| Crystal | Symmetry | System | Method | Mean atomic volume [Å³ per atom] | experimental value |
|---|---|---|---|---|---|
| Ba2SeO5 | I4mm | - | HSE06+D3 | 16 | - |
| sodium ozonide | Imm2, No. 44 | - | r2SCAN meta-GGA | 13 | volume = 13.33 Å³/atom (diffraction) |
| Ba2VSi2O8 | P4bm, No. 100 | - | r²SCAN+U | 15 | volume = 14.53 Å³/atom (diffraction) |
| CsNa2Bi | Pmmn, No. 59 | external pressure of 3 GPa | r2SCAN meta-GGA | 30 | - |